{"compound": "Hf2SnVO8", "space_group": "Cmm2", "method": "r²SCAN", "remark": "without LO-TO splitting", "highest-frequency Γ mode without LO–TO splitting [cm⁻¹]": 800}
{"compound": "monoclinic Ca₂PtSb₂", "space_group": "C2/m, No. 12", "method": "r²SCAN+rVV10", "avg. Bader charge (Ca) [e]": 1.39, "avg. Bader charge (Pt) [e]": -1.37, "avg. Bader charge (Sb) [e]": -0.70}
{"compound": "tetragonal Pb₂ZrTiO₆", "space_group": "P4mm, No. 99", "system": "Ti on the Zr site, under the most favorable growth conditions for the defect", "method": "r²SCAN with HSE06 band edges", "remark": "further charges may be stable", "ΔE_f(q = -1) with the Fermi energy at the VBM [eV]": 3.15, "ΔE_f(q = -2) with the Fermi energy at the VBM [eV]": 6.68}
{"compound": "Cmce KO(110) on a 6H SiC(101̄0) substrate", "method": "r²SCAN+rVV10 with HSE06 band edges", "barrier height for holes going from KO to SiC [eV]": -1.26, "barrier height for electrons going from SiC to KO [eV]": 0.06}
{"compound": "Na2Cu5Si4O14", "space_group": "P-1", "method": "r²SCAN", "incompressibility [GPa]": 62}
{"compound": "trigonal In₃SCl₇", "space_group": "P3m1, No. 156", "method": "HSE06", "calculated band gap [eV]": 3.96}
{"compound": "tetragonal Ca₂TiIr₄Si₃", "space_group": "P4̄m2, No. 115", "method": "r²SCAN", "Ti 3d orbital occupancy per atom": 2.8, "Ti 3d-band center vs. E_F (occupied states) [eV]": -2.64, "Ir 5d orbital occupancy per atom": 8.2, "Ir 5d-band center vs. E_F (occupied states) [eV]": -3.39, "Si 3p orbital occupancy per atom": 3.0, "Si 3p-band center vs. E_F (occupied states) [eV]": -4.22}
{"compound": "(101) monoclinic Pb₃GeO₅ surface", "space_group": "P2₁, No. 4", "method": "r²SCAN+rVV10", "surface semi-local DFT electron affinity (EA) [eV]": 2.77, "E_vac − E_VBM (semilocal DFT) [eV]": 5.50}
{"compound": "trigonal Mn₆CN₂", "space_group": "P3̄1m, No. 162", "system": "at 15 gigapascals", "method": "HSE06", "N(E) within ~0.2 eV of E_F [states/eV per atom]": 0.331, "degree of spin polarisation around E_F [%]": -24.68, "highest spin moment of any atom [μ_B]": 3.137}
{"compound": "(102) tetragonal BaCuSeF surface", "space_group": "P4/nmm, No. 129", "method": "r²SCAN", "surface IP [eV]": 3.17, "experiment": "BaCuSeF (P4/nmm): surface ionisation energy 5.17 eV (film, XPS/UPS)"}
{"compound": "monoclinic Mg₈Pd₂Zn", "space_group": "Cm, No. 8", "method": "r²SCAN", "Pd 4d partial density of states at the Fermi level per eV per Pd atom": 0.094, "Zn 3d partial density of states at the Fermi level per eV per Zn atom": 0.004}
{"compound": "VPt3Se4Te4", "space_group": "P3m1", "system": "no spin", "method": "LDA", "N(E) within ~0.4 eV of E_F [states/eV per atom]": 0.532}
{"compound": "Pb2CdSnTe4", "space_group": "Cmme", "method": "PET-OMat-S (machine-learned potential)", "aggregate shear-wave velocity V_S [km s⁻¹]": 1.607, "θ_D from elastic constants [K]": 166.2}
{"compound": "beta-BaZrF₆", "system": "electrons", "method": "HSE06 + SOC", "remark": "The electrons are so heavy that they may hop rather than move in bands, which the calculation assumes", "maximum S²σ/τ at 300 K [×10¹⁰ W/(m K² s)]": 8.3, "maximum S²σ/τ at 600 K [×10¹⁰ W/(m K² s)]": 10, "maximum S²σ/τ at 900 K [×10¹⁰ W/(m K² s)]": 11}
{"compound": "antipovite (Cu₅O₂(PO₄)₂)", "method": "r²SCAN", "max. phonon frequency [cm⁻¹]": 1171, "maximum longitudinal phonon frequency at the Gamma point [cm⁻¹]": 1171, "arithmetic mean of the phonon frequencies [cm⁻¹]": 426, "Θ_D from the first moment of the phonon DOS [K]": 818, "width of the widest forbidden frequency range between phonon bands [cm⁻¹]": 226, "phonon zero-point energy E_ZP [meV/atom]": 79.3}
{"compound": "trigonal InTiSbO₆", "space_group": "P3̄1c, No. 163", "method": "r²SCAN", "m* of holes parallel to the (001) plane [m_0]": 8.5, "m_h* (∥ c) [m_0]": 2.8}
{"compound": "orthorhombic U₂TlSe₆", "space_group": "Immm, No. 71", "system": "(001) plane strained biaxially by +3.6%, remaining dimensions unchanged", "method": "CHGNet 0.3.0 (machine-learned potential)", "energy difference ΔE with respect to the unstrained lattice [meV/atom]": 10.83, "mean in-plane normal stress in the tension-positive convention [GPa]": 1.696}
{"compound": "monoclinic CsRbCdBr₄", "space_group": "P2₁/m, No. 11", "method": "r²SCAN+rVV10", "energy above the ground-state hull [meV/atom]": 30, "crystal binding energy relative to isolated atoms [eV atom⁻¹]": 2.88, "calculated density [g/cc]": 4.12}
{"compound": "CrAl2", "space_group": "I41/amd", "system": "(001) surface, 11.5 Å film", "method": "HSE06", "total magnetic moment per atom [Bohr magnetons per atom]": 1.17}
{"compound": "tetragonal Mn₅Al₂SiB₂", "space_group": "P4/mbm, No. 127", "method": "r²SCAN", "V_zz at the Al nucleus [×10²¹ V/m²]": 0.51, "(V_xx − V_yy)/V_zz at the Al site": 0.38, "absolute value of the nuclear quadrupole coupling constant of aluminum [MHz]": 1.80, "position of the highest-frequency peak in the aluminum NQR spectrum [MHz]": 0.526, "V_zz at the Si nucleus [×10²¹ V/m²]": 1.47, "(V_xx − V_yy)/V_zz at the Si site": 0.00}
{"compound": "tetragonal Hf₂Au", "space_group": "I4/mmm, No. 139", "method": "MS2", "mean atomic volume [Å^3/atom]": 19.7, "experiment": "volume 20.19 Å³/atom (diffraction)"}
{"compound": "monoclinic LiEu₂Al(CN₂)₄", "space_group": "C2/c, No. 15", "method": "r²SCAN", "V_zz at the Li nucleus [×10²¹ V/m²]": 0.091, "(V_xx − V_yy)/V_zz at the Li site": 0.44, "absolute value of the nuclear quadrupole coupling constant of lithium [MHz]": 0.088, "position of the highest-frequency peak in the lithium NQR spectrum [MHz]": 0.045, "V_zz at the Al nucleus [×10²¹ V/m²]": 0.59, "(V_xx − V_yy)/V_zz at the Al site": 0.67}
{"compound": "BaIn2F8", "space_group": "C2/m", "method": "r²SCAN", "maximum directional lattice thermal conductivity at 300 K from the Boltzmann transport equation with r2SCAN [W/m-K]": 3.56}
{"compound": "Ta2Ru3Sn2", "space_group": "R3m", "method": "r²SCAN", "nearest-neighbour Ru–Sn distance [Å]": 2.65, "nearest-neighbour Ta–Ru distance [Å]": 2.67}
{"compound": "trigonal TaRe₂MoP₄", "space_group": "P3m1, No. 156", "method": "optB86b-vdW", "E_form [eV atom⁻¹]": -0.45}
{"compound": "Pt(001) deposited on ZrO2-terminated BaZrO₃(001)", "method": "r²SCAN+rVV10 with HSE06 band edges", "E_c − E_F at the interface [eV]": 2.41}
{"compound": "LaY2Ag", "space_group": "P4/mmm", "method": "r²SCAN", "bulk resistivity times mean free path along the axis where the product is largest [×10⁻¹⁶ Ω m²]": 21.8}
{"compound": "triclinic Cr₄Ti₅Si₃O₂₀", "space_group": "P1, No. 1", "method": "r²SCAN+U", "elastic shear modulus [GPa]": 87, "Young's modulus E [GPa]": 220}
{"compound": "hexagonal Sr₃Ga₄Al₂", "space_group": "P6̄m2, No. 187", "method": "r²SCAN", "remark": "metallic, and in good metals electrons carry most of the heat", "bulk/shear modulus ratio": 1.34, "longitudinal sound velocity [km s⁻¹]": 4.68, "transverse wave speed c_T [km s⁻¹]": 2.86, "v_m [km s⁻¹]": 3.16, "Debye temperature θ_D [K]": 316, "minimal lattice thermal conductivity (k_min) [W/m-K]": 0.65}
{"compound": "TbFe2Si2", "space_group": "I4/mmm", "method": "r²SCAN", "net moment of the non-4f electrons [μB per formula unit]": 5.03, "non-4f contribution to the magnetisation [T]": 0.75, "percent spin polarization at the Fermi level excluding 4f moments": 14}
{"compound": "monoclinic As₂Te₅", "space_group": "C2/m, No. 12", "method": "SOGGA", "remark": "doubtful: it includes the strain energy of another functional's geometry", "E_form [eV atom⁻¹]": 0.09}
{"compound": "Ia3̄d Y₃Al₅O₁₂(110)/Cmme Pb₂OClF(001)", "method": "r²SCAN+rVV10", "closest atomic contact across the interface [Å]": 1.74}